Calculated properties

Formula, Space group, Case, Theory, Remark, Result, observed
anti-Ruddlesden-Popper Sr4P2O, I4/mmm, electrons, r2SCAN + SOC, -, "S (300 K, doping 1e+18 cm⁻³) -363 μV K⁻¹; S (300 K, doping 1e+19 cm⁻³) -177 μV K⁻¹; S (300 K, doping 1e+20 cm⁻³) -53 μV K⁻¹", -
monolayer phosphorene on Rh(111), -, -, r2SCAN+rVV10, the sheet didn't stay whole, unrelaxed separation energy per unit area 3.675 J/m^2; out-of-plane spacing between the 2D layer and the electrode 1.915 angstrom; WF of the contact 5.188 eV; sheet-induced vacuum level shift -0.683 eV, -
Y8P3Te3Se, "R-3m, no. 166", -, r2SCAN+rVV10, "metallic, and in good metals electrons carry most of the heat", "bulk modulus divided by modulus of rigidity 1.61; longitudinal sound velocity vL 5.03 km s⁻¹; vt 2.93 km s⁻¹; mean acoustic wave velocity 3.25 km s⁻¹; Debye temperature θD 324 K; κL,min 0.68 W/(m K)", -
Cs5Sb2Br2, "Cmce, no. 64", antimony-121 Mössbauer spectra, r2SCAN+rVV10, -, "δIS (Sb, rel. to InSb) -0.08 mm/s; nuclear quadrupole coupling constant of antimony 16.02 mm/s; Vzz at the Sb nucleus -36.5 ×10²¹ V/m²; asymmetry parameter of the electric field gradient at Sb 0.49", -
Ru4La4Si3Ge, "I4mm, no. 107", -, PET-OMAD-S (machine-learned potential), -, volume per atom 21.1 Å3/atom, -
Pt2Mg9Ca, "I4_1/amd, no. 141", -, DFT-r2SCAN, -, Re(ε) at 633 nm -16; ε2 at 633 nm 13, -
apatite-type V3Sr5O12F, -, "substitutional La impurity at the Sr site (La_{Sr}), Wyckoff 4f, x = 1/3, y = 2/3, z = 0.0", r2SCAN with HSE06 band edges, further charges may be stable, (+/0) CTL above the VBM 4.68 eV; (+/0) CTL below the CBM 0.98 eV, -
2D heterostructure PtS2/MoTe2, -, -, r2SCAN+rVV10, -, interface binding energy 16.1 meV/Å^2; d_interlayer 3.59 angstrom; interface dipole Δ 0.194 eV, -
Ti4N4SO, Cm, -, LMBJ, -, theoretical energy band gap 2.36 eV, -
AcAg2BSe4, I222, -, DFT-r2SCAN, -, mean net atomic charge of Ag from Bader analysis 0.25 e; mean net atomic charge of Ac from Bader analysis 2.05 e; mean net atomic charge of B from Bader analysis 0.84 e; mean net atomic charge of Se from Bader analysis -0.85 e, -
Sn2Zn2AsP3, "C2, no. 5", -, DFT-r2SCAN, -, mass per unit volume 4.79 g/cm^3; energy relative to competing phases 3 meV per atom; cohesive energy Ec 3.08 eV atom⁻¹, -
Fddd TiSi2(001) on top of Fm-3m Li3Sb(111), -, -, r2SCAN+rVV10, -, closest atomic contact across the interface 2.38 angstrom; interface dipole Δ 1.37 eV, -
TaAlO4, "I4_1md, no. 109", -, DFT-r2SCAN, -, volume per atom 10.3 Å3/atom, TaAlO4 (C2/m): volume 11.73 Å³/atom (diffraction)
InPt2Zn, "Pmm2, no. 25", -, HISS, -, lowest Γ-point phonon frequency excluding acoustic modes (imaginary reported as negative) 43.34 1/cm, -
Cu3Au4, C2/m, -, DFT-r2SCAN, -, Re(ε) at 633 nm -11; ε2 at 633 nm 8.3, -
Mo3Ti3Ge2Si, "P-62m, no. 189", [0001] axis strained uniaxially by +1%, DFT-r2SCAN, -, volume per atom 15.5 Å3/atom, -
MgHgTe2, P3m1, -, DFT-HSE06, -, lowest Γ-point phonon frequency excluding acoustic modes (imaginary reported as negative) 20.97 1/cm, -
LiV4OF11, P1, -, r2SCAN+U, -, VB effective density of states at 300 K 5.2e+20 per cm³; valence-band separation Ev1 − Ev2 within the VBM spin channel 0.04 eV, -
Ca3NBr3, P21/m, -, r2SCAN + SOC, -, spin splitting of the valence band 0.00 meV; coefficient α of the SOC-induced valence-band spin splitting 0.00 eV Å; spin-splitting energy ΔE (CB) 0.00 meV; conduction-band spin-splitting coefficient α 0.00 eV Å, -
R-3 Mo3Te4(11-20) on top of Pnma Sb2Se3(100), -, -, r2SCAN+rVV10, -, closest atomic contact across the interface 2.81 angstrom; interface dipole Δ 0.471 eV, -
β-ZrNCl, -, -, r2SCAN+rVV10, -, CBM effective mass 0.81 m_e, -
FeCr2B2, "P4/mbm, no. 127", -, DFT-r2SCAN, -, bulk elastic modulus 282 GPa, -
ScBiTe3, "R3m, no. 160", conduction electrons, HSE06 + SOC, -, maximum PF/τ at 300 K with a Seebeck coefficient of at least 100 μV/K in magnitude 1.7 ×10¹⁰ W/(m K² s); maximum PF/τ at 600 K with a Seebeck coefficient of at least 100 μV/K in magnitude 6.6 ×10¹⁰ W/(m K² s), -
Se2S, "P1, no. 1", -, r2SCAN+rVV10, -, modulus of rigidity 4.7 GPa; Young's modulus E 12.4 GPa; lateral contraction ratio ν 0.32; mass per unit volume 3.58 g/cm^3; B 10.9 GPa; universal elastic anisotropy index 1.5, -